Computed values

Calculations on Ta5WN6 (space group P-6) with DFT-PBEsol (remark: without LO-TO splitting) yield a highest zone-center phonon of 685 cm⁻¹.
With PET-OMAD-S (machine-learned potential), we obtain for alpha-PbO2-type germanium oxide (remark: without LO-TO splitting) a highest zone-center phonon of 778 cm⁻¹. When GeO2 (rutile-type, P42/mnm) is measured, the highest zone-centre phonon is 873 cm⁻¹ (300 K, micro-Raman spectroscopy).
Calculations on HfAg2Zn (space group Fm-3m) with DFT-PBEsol (remark: without LO-TO splitting) yield a highest zone-center phonon of 154 cm⁻¹.
With r2SCAN+D3(BJ)-ATM, we obtain for As1 La1 S1 Sr1 (space group No. 160) (remark: without LO-TO splitting) a highest zone-center phonon of 213 cm⁻¹.